| compound | space group | system | theory | remark | theoretical band gap [eV] | measured |
|---|---|---|---|---|---|---|
| P₂O₂Te | I4/mmm | - | HSE12 | - | 0.00 | - |
| Tl4HoTm3S8 | R-3m | - | HSE | 4f levels left out | 1.85 | - |
| ThZnAsN | P4/nmm | start: r²SCAN | GW (G₀W₀@r2SCAN) | - | 1.20 | - |
| InGaSeS | P3̄m1 | - | HSE | - | 1.70 | - |
| Ra₂Ca(BO₃)₂ | C2/m | - | HSE | - | 5.81 | - |
| Sr₂CuN₂ | I4/mmm | - | optB86b-vdW | - | 0.00 | - |
| ScIn₃AlN₅ | Imm2 | - | HSE | - | 1.54 | - |
| ecandrewsite (ZnTiO₃) | - | - | HSE | - | 4.77 | band gap 3.06 eV |
| TiSn₄ | Cmmm | - | HISS+SOC | - | 0.00 | - |
| MnPa₂S₆ | Pnnm | - | HSE | - | 1.96 | - |
| NaSbTe₂ | R3̄m | - | r²SCAN | - | 0.98 | NaSbTe2 (alloy, Fm-3m): band gap 0.47 eV |
| C₈H₈OSe₂ | P1̄ | - | rVV10 | - | 1.67 | - |
| CuAu-ordered CuAlSe₂ | - | under uniaxial strain of -1.6% in the [110] direction | HSE06+D3 | doubtful: the cell may not be fully relaxed | 2.16 | unstrained CuAlSe2 (chalcopyrite, I-42d): band gap 2.65 eV (110 K, direct) |
| YMnSi | P4/nmm | - | r²SCAN | - | 0.00 | - |
| Ti₁₂GaSn₃ | Pmmm | - | r²SCAN | - | 0.00 | - |
| V₅Al₂C₃ | R3̄m | - | HSE12s | - | 0.00 | - |